potassium indium hydride (KInH) [#166] by hybrid DFT (HSE06) (remark: doubtful: it includes the strain energy of another functional's geometry) -> ΔH_f -0.2 eV atom⁻¹
Sr2AuSn [Amm2] by hybrid DFT (HSE06) -> ΔH_f -0.6 eV atom⁻¹
ZnSiTeO₆ [#149] by DFT (r2SCAN) -> ΔH_f -1.8 eV atom⁻¹
hafnium zirconium tungsten nitride (HfZr₃W₄N₄) [#107] by DFT (r2SCAN) -> ΔH_f -1.2 eV atom⁻¹
MgC2 [P42/mnm] by DFT (r2SCAN) -> ΔH_f 0.3 eV atom⁻¹ [observed: formation enthalpy 0.304 eV/atom (298 K)]
Sc₄AsP₂Te [#65] by DFT (r2SCAN) -> ΔH_f -1.6 eV atom⁻¹
Ti-Cr-Co compound Ti₂CrCo [#123] by MACE-MPA-0 (machine-learned potential) -> ΔH_f -0.2 eV atom⁻¹
V-Fe-Rh compound V₂FeRh [#123] by DFT (r2SCAN) -> ΔH_f -0.2 eV atom⁻¹
iron silicide (Fe₇Si) [#139] by DFT (r2SCAN) -> ΔH_f -0.1 eV atom⁻¹
ZrRu6Si4 [P-6m2] by DFT (PBEsol) -> ΔH_f -0.6 eV atom⁻¹
In₃Ga₃P₂SbAs₃ [#1] by MACE-MPA-0+D3(BJ) (machine-learned potential) -> ΔH_f -0.2 eV atom⁻¹
europium iron cobalt carbide (Eu₆FeCoC₈) [#2] by DFT (PBEsol) (remark: doubtful) -> ΔH_f -0.2 eV atom⁻¹
Bi3Te2Se [P-3m1] by r²SCAN+rVV10 -> ΔH_f -0.3 eV atom⁻¹
Sn₃Zn₂SeSTe₃ [#8] by WC (remark: doubtful: it includes the strain energy of another functional's geometry) -> ΔH_f -0.3 eV atom⁻¹
LaSb (lanthanum antimonide) [#194] by DFT (PBEsol) -> ΔH_f -1.1 eV atom⁻¹ [observed: LaSb (Fm-3m): formation enthalpy -1.353 eV/atom (300 K, direct-reaction isoperibol calorimetry)]
Pd₄TlSb₂As [#44] by DFT (r2SCAN) -> ΔH_f -0.4 eV atom⁻¹
hafnium tin molybdenum oxide (HfSnMoO₆) [#102] by DFT (r2SCAN) -> ΔH_f -2.5 eV atom⁻¹
tantalum palladium silicide (Ta₂PdSi₂) [#127] by revTPSS (remark: doubtful: it includes the strain energy of another functional's geometry) -> ΔH_f -0.6 eV atom⁻¹
Pd-Bi compound Pd₅Bi [#12] by DFT (r2SCAN) -> ΔH_f -0.2 eV atom⁻¹
Si5GeP8 [Cc] by DFT (LDA) (remark: doubtful: it includes the strain energy of another functional's geometry) -> ΔH_f 0.0 eV atom⁻¹
Hf-Ru-In compound HfRuIn₅ [#123] by r²SCAN+rVV10 -> ΔH_f -0.2 eV atom⁻¹
hafnium manganese phosphide (HfMn₂P₂) [#139] by DFT (r2SCAN) -> ΔH_f -0.7 eV atom⁻¹
Zr₂PdNiZn₂In₂ [#115] by DFT (LDA) -> ΔH_f -0.4 eV atom⁻¹
Bi3S3O2 [I4/mmm] by SCAN+rVV10 (remark: doubtful: it includes the strain energy of another functional's geometry) -> ΔH_f -0.7 eV atom⁻¹